CuPS3 (P4_2/mnm), at 4 GPa by DFT-r2SCAN -> calculated band gap 1.29 eV [measured: CuPS3 (P42/mnm) at ambient pressure: band gap = 2.2 eV (298 K, UV-vis diffuse reflectance)]